Calculations on ZnInGaTe4 [I-4] with r²SCAN and r²SCAN+rVV10 yield an optical permittivity ε_opt of 9.03, an ionic dielectric constant of 2.79, a refraction index of 3.00, an optical anisotropy Δn of 0.045, a reflectance in the transparent region below the gap of 0.251 and a clamped-ion polarisability of 38.5 Å³ per formula unit.
Calculations on SrIrIn4 [Pmma, no. 51] with r²SCAN+rVV10 yield an average DOS within approximately ±0.4 eV of the Fermi level of 0.277 states/eV per atom.
Calculations on Ta2O5 [Pbam, no. 55] with HSE06@PBE yield a calculated minimum direct energy gap of 4.862 eV. Experiment gives Ta2O5 (Amm2) a band gap of 4.0 eV (powder, diffuse reflectance).
With QSGW, we obtain for MgHg4Se5 [I-4, no. 82] a calculated bandgap energy of 0.81 eV.
With HSE12s, we obtain for Sc2HfIr2 [P-3m1, no. 164] (+1.5% uniaxial strain along [11-20]) an average DOS within approximately ±0.2 eV of the Fermi level of 0.550 states/eV per atom, an E(ε) − E(0) of 1.887 meV per atom and a stress along the uniaxial loading direction (positive for tension) of 1.954 GPa.
Calculations on BaPuS3 [Pnma] with r²SCAN+rVV10 yield an avg. Bader vol. (Ba) of 27.2 Å^3, an avg. Bader vol. (Pu) of 18.5 Å^3 and an avg. Bader vol. (S) of 30.6 Å^3.
With r²SCAN+rVV10, we obtain for C3H8AgN5O2 [P21, no. 4] an energy above the ground-state hull of 240 meV per atom, an atomisation energy per atom of 4.18 eV per atom and a density ρ of 2.35 g cm⁻³.
With SevenNet-l3i5 (machine-learned potential), we obtain for ScGa2AlN4 [Pmm2, no. 25] (+3% uniaxial strain along [100]) an E(ε) − E(0) of 7.133 meV per atom and a stress along the uniaxial loading direction (positive for tension) of 6.141 GPa.
Calculations on CaGe(BO3)2 [R-3, no. 148] with DFT-r2SCAN yield a total (electronic + ionic) dielectric constant of 8.8.
With DFT-HSE06, we obtain for the (21-30) surface of ScF3 [P6/mmm] (ending in half a plane of ScF over F, from the bulk band edges) a surface electron affinity (EA) of 2.94 eV.
Calculations on Rb2ZnPu3O12 [R-3m, no. 166] with DFT-r2SCAN yield a V/N of 16.9 Å^3/atom.
Calculations on Ag2ZnSnS4 [I-42m, no. 121] with HSE06 with spin-orbit coupling where it matters, over all directions yield an average electron effective mass of 0.20 m0.
With DFT-r2SCAN, we obtain for ScAu4Zn2Al [R-3m, no. 166] a hyperbolic spectral bandwidth Δ(ħω) of 0.00 eV and a mean interband ε″ (800–2500 nm) of 45.
With DFT-r2SCAN, we obtain for HfPdZn [Cmcm, no. 63] a stiffness matrix element C44 of 36.1 GPa, a stiffness matrix element C55 of 77.5 GPa and a stiffness matrix element C66 of 71.1 GPa.
With G₀W₀@r²SCAN (with r²SCAN's spin-orbit coupling added), we obtain for chalcopyrite ZnGeSb2 a calculated smallest direct gap from G0W0 with spin-orbit coupling of 0.28 eV and a calculated Eg,dir − Eg (G0W0+SOC) of 0.00 eV.
Calculations on the (110) surface of Cd4Te2SeS [I-42m] (ending in Cd2Te2 over Cd2SeS, from the bulk band edges) with DFT-HSE06 yield a surface ionization energy of 6.05 eV.
Calculations on ZnHgTe2 [Pmn21, no. 31] (at 1 GPa) with PET-OMat-S (machine-learned potential) yield a V/N of 32.2 Å^3/atom.
Calculations on Sc4AuGeO [Cmcm, no. 63] with DFT-r2SCAN yield a density of states at the Fermi level of 0.53 per eV per atom.
Calculations on a nickel-on-cobalt substitution (Ni_Co) in TaCoGe [F-43m, no. 216] (1 in 8) with DFT-HSE06 yield a calculated largest gap near EF of 1.523 eV and a calculated energy of the lowest unoccupied state relative to the highest occupied state of 0.000 eV.
With DFT-PBEsol, we obtain for Ti4Mo3Pt [Pmmm] a ρ(300 K) of 22.1 μΩ cm.
With DFT-r2SCAN, we obtain for Na8Sn4O11 [P1, no. 1] a bulk modulus of 78 GPa.
Calculations on Ba2Mg3Ge [R-3m] with SevenNet-0 (machine-learned potential) yield a G_Hill of 12.82 GPa, a Hill Young's modulus EH of 33.19 GPa, an elastic stiffness constant C11 of 46.70 GPa, an elastic stiffness constant C12 of 20.85 GPa, an elastic stiffness constant C13 of 17.83 GPa and an elastic stiffness constant C33 of 38.10 GPa.
Calculations on an aluminum-on-silicon substitution (Al_Si) in benitoite-type BaSi4O9 (site 2c at 1/3 2/3 0) with r²SCAN with HSE06 band edges (remark: further charges may be stable) yield a PL FWHM (300 K, electron capture, initial charge 0) of 0.81 eV.
Calculations on F-43m GaN(100) on F-43m SiC(100), fit 2 with r²SCAN+rVV10 yield a distance between the closest film and substrate atoms of 1.83 Å.
With PBEsol+D3(BJ), we obtain for Ga4P3As [P3m1] (-0.5% biaxial strain in the (11-20) plane) an E(ε) − E(0) of 0.585 meV per atom and a mean in-plane stress σ∥ (positive = tensile) of -0.908 GPa.
Calculations on SrCoPH [P4/nmm, no. 129] with DFT-r2SCAN yield a m(Co) of 0.57 Bohr magnetons.
With DFT-r2SCAN, we obtain for Y3MgZn [Cmcm, no. 63] a calculated bandgap energy of 0.00 eV.
Calculations on Ni2MnPtO8 [P2/m, no. 10] with DFT-HSE06 yield a calculated Eg (one spin channel) of 2.25 eV.
Calculations on Mn6VO12 [R-3, no. 148] with r²SCAN+U yield a plasma frequency ωp of 0.96 eV, a vF,rms of 1.06 ×10⁵ m/s, an interconnect figure of merit ρλ of 63.0 ×10⁻¹⁶ Ω m², a lowest Drude plasma frequency of 0.95 eV, a maximum plasma energy ħω_p of 0.96 eV and an electrical resistivity times electron mean free path (ρ·λ) for transport along the best axis of 62.7 ×10⁻¹⁶ Ω m².
Calculations on Mg3Mn3Se4Te2 [P3m1] (+2% biaxial strain in the (0001) plane) with DFT-HSE06 (remark: not the ground state; without LO-TO splitting) yield a highest optical phonon frequency at Γ of 302 cm^-1.
Calculations on SrFe2As2 [I4/mmm, no. 139] with DFT-r2SCAN yield a resistivity × MFP, worst axis of 187 ×10⁻¹⁶ Ω m².
With DFT-r2SCAN, we obtain for Cu6NbVSe8 [P-42m] (remark: signs depend on the cell's orientation) a piezoelectric coefficient d14 of -6.0 pC/N and a piezoelectric coefficient d36 of -5.9 pC/N.